With r²SCAN, we obtain for CsNaRe2O8 in P-3m1 a mean atomic volume of 21.2 Å^3/atom.
Calculations on tetragonal Hf5Te4(110)/rhombohedral MgPdF6(11-20) with r2SCAN+rVV10 yield a minimum distance across the interface d_min of 1.88 Å and an interface dipole barrier of -4.29 eV.
Calculations on As2Se3 in P-1 with HSE yield a calculated E_g (1L) of 2.66 eV.
Calculations on Ge/AlP0.6875Sb0.3125 on Ge(110) with HSE06+SOC yield a hole barrier from Ge into AlP0.6875Sb0.3125 of 0.870 eV, a calculated band gap E_g of Ge of 0.716 eV and a calculated band gap E_g of AlP0.6875Sb0.3125 of 1.405 eV.
Measurements on SiC (P63mc) find a formation enthalpy of -66.6 kJ/mol, or -0.345 eV/atom (4H). With GGA-PBEsol, we obtain for 4H-SiC in P63mc (started as P63mc) a formation energy per atom of -0.27 eV/atom.
With HSE, we obtain for Si3C in P31m a calculated VBM–CBM gap of 1.50 eV.
Calculations on NiMg11La in C2/m with r²SCAN yield a bulk modulus B_0 of 44 GPa.
With r²SCAN, we obtain for cubic TiCaO3 a m*_DOS (electrons) of 2.2 m0, a N_C (300 K) of 8e+19 per cm³, an energy of the next conduction band above the lowest one of 0.00 eV, a hole effective mass of 1.8 m0, a DOS effective mass m*_DOS (holes) of 5.0 m0 and a N_v at 300 K of 2.8e+20 per cm³.
Calculations on SnCdK2S4 in I-42m ((110)-plane biaxial strain: +0.5%) with GGA-PBEsol yield a lowest zone-centre optic mode frequency (negative when imaginary) of 66.04 cm⁻¹, a direction-averaged optical dielectric constant of 5.115 and a n_∞ (orientational average) of 2.262.
Calculations on RuMnCsCl6 in P312 with r2SCAN+U+rVV10 yield an ab-plane effective electron mass of 7.6 m0 and an effective mass of electrons along the crystallographic c axis of 40 m0.
With r²SCAN, we obtain for Ta5Ga2Ge in I4/mcm (remark: metallic, and in good metals electrons carry most of the heat) a B/G of 1.71, a longitudinal speed of sound of 5.11 km/s, a v_t of 2.93 km/s, an average sound velocity of 3.25 km/s, a T_Debye of 380 K and a minimum lattice thermal conductivity of 0.94 W/mK.
Calculations on Ti2SiC in P4/mmm (under uniaxial strain of +1% in the [100] direction, other dimensions fixed) with SevenNet-l3i5 (machine-learned potential) (remark: without LO-TO splitting) yield a highest phonon wavenumber at q = 0 (without LO–TO splitting) of 524 cm⁻¹.
With r²SCAN, we obtain for Ti3Nb4WC8 in R-3m a bulk modulus B_0 of 304 GPa.
Calculations on Ge3MoF9 in Cc with r2SCAN+U yield an average spin moment per Mo atom including induced moments of 3 μ_B.
Calculations on InBiO4 in P2/c with r2SCAN+rVV10 yield a net magnetization of 0.00 μB per atom.
Calculations on ZnNiLa4 in F-43m with r²SCAN yield a La 5d projected DOS at the Fermi level (states/eV per La atom) of 0.95, a La 4f projected DOS at the Fermi level (states/eV per La atom) of 0.092, a Ni 3d projected DOS at the Fermi level (states/eV per Ni atom) of 0.30 and a Zn 3d projected DOS at the Fermi level (states/eV per Zn atom) of 0.011.
Measurements on Cu2SiS3 (Cc) find a band gap of 2.56 eV (powder). With r2SCANh, we obtain for monoclinic Cu2SiS3 in Cc a calculated direct gap E_g,dir of 2.426 eV.
Calculations on AuAg5Se3 in P-1 with r²SCAN yield a mean Bader effective charge Q_B of Ag of 0.32 e, a mean Bader effective charge Q_B of Au of -0.05 e and a mean Bader effective charge Q_B of Se of -0.52 e.
Calculations on FeIr2Al4 in R-3m with r²SCAN yield a Bader volume averaged over Fe sites of 12.6 Å³, a Bader volume averaged over Ir sites of 33.2 Å³ and a Bader volume averaged over Al sites of 5.8 Å³.
With r²SCAN, we obtain for RbNbB2O6 in Pmn21 a conduction-band effective mass of 1.20 m0.
Calculations on CeAu2In in Fm-3m with r²SCAN yield a formation energy per atom of -0.73 eV/atom.
Calculations on electron transport in GaLuO3 in P63cm with r2SCAN+SOC yield a Seebeck coefficient at 600 K and a carrier concentration of 1e+18 cm⁻³ of -454 μV/K, a Seebeck coefficient at 600 K and a carrier concentration of 1e+19 cm⁻³ of -261 μV/K and a Seebeck coefficient at 600 K and a carrier concentration of 1e+20 cm⁻³ of -103 μV/K.
With r²SCAN, we obtain for Bi2TiHf2 in Cmc21 a resistivity × MFP, worst axis of 62.0 ×10⁻¹⁶ Ω m² and a transport spin polarization P_t of 0.0 %.
Calculations on (N2H6)(HPO3F)2 in C2/c with r2SCAN+rVV10 yield an elastic constant C44 of 17.0 GPa, an elastic constant C55 of 6.6 GPa, an elastic constant C66 of 4.5 GPa, an elastic constant C15 of 1.7 GPa, an elastic constant C25 of -0.5 GPa and an elastic constant C35 of -1.0 GPa.
With HSE06+D3, we obtain for a sheet of MgBi2F12 in P-1 (2 layers) a cleaving energy of 0.18 J/m².
With r²SCAN, we obtain for ZrHfSbAs in P63mc an occupation n_5p per Sb atom of 3.7, an occupied Sb 5p band center relative to the Fermi level of -3.17 eV, an occupation n_4s per As atom of 1.5, an occupied As 4s band center relative to the Fermi level of -12.20 eV, an occupation n_4p per As atom of 3.7 and an occupied As 4p band center relative to the Fermi level of -4.26 eV.
With r2SCAN+rVV10, we obtain for C10H12BrNO3S in P21 a V_zz at the N nucleus of -10.4 ×10²¹ V/m², a η of the EFG at N of 0.22, a magnitude of C_Q(N) of 5.16 MHz, a highest pure quadrupole resonance frequency of nitrogen of 4.15 MHz, a V_zz at the S nucleus of 2.83 ×10²¹ V/m² and a η of the EFG at S of 0.19.
Calculations on SnPd3Mg3 in Cmmm with r²SCAN yield a bare plasma frequency ω_pl of 4.95 eV, an rms Fermi velocity ⟨v_F²⟩^(1/2) of 6.87 ×10⁵ m/s, a bulk resistivity × electron mean free path of 15.1 ×10⁻¹⁶ Ω m², a minimum plasma frequency of 3.92 eV, a Drude plasma energy (maximum over directions) of 5.61 eV and a ρ_0λ along the best axis of 13.1 ×10⁻¹⁶ Ω m².
Calculations on Al4Ga3Ti2 in C2/m with r²SCAN yield an occupation n_3p per Al atom of 2.1 and an occupied Al 3p band center relative to the Fermi level of -3.84 eV.
With r²SCAN, we obtain for ordered MnGa0.5Al0.5 in Pmmm a √⟨u_a²⟩ of Al at 298 K of 0.071 Å, a √⟨u_b²⟩ of Al at 298 K of 0.078 Å and a root-mean-square displacement of aluminum along the c axis at 298 K of 0.074 Å.
With HSE, we obtain for AlBiO2S in P4mm a formation energy per atom of -1.68 eV/atom.
Calculations on VNiRuGe in I-4m2 with r²SCAN yield a shear modulus G of 68.1 GPa, a Young modulus of 186 GPa, a Poisson's ratio (μ) of 0.37, a mass density of 9.26 g/cm^3, a bulk modulus of 231 GPa and a universal anisotropy index (5G_V/G_R + K_V/K_R − 6) of 0.89.